compound & method & conventional cell volume [Å³] \\
\hline
InSe (γ, R3m, hexagonal axes, Z = 6, single crystal) & experiment & 346 \\
Ni3In (DO19, P63/mmc, 8 atoms per cell) & experiment & 105 \\
GaPO4 (C2221, 24 atoms per cell, diffraction) & experiment & 333 \\
W (bcc, Im-3m, 2 atoms per cell, 298 K) & experiment & 33 \\
HC3F2 (P21/c, Z = 4, 173 K, diffraction) & experiment & 284 \\
Ag2PdCl4 (Cmce, Z = 4, diffraction) & experiment & 656 \\
Li2S (anti-fluorite, Fm-3m, Z = 4, 298 K) & experiment & 187 \\
Cs2TiGe3O9 (P63/m, Z = 2, diffraction) & experiment & 464 \\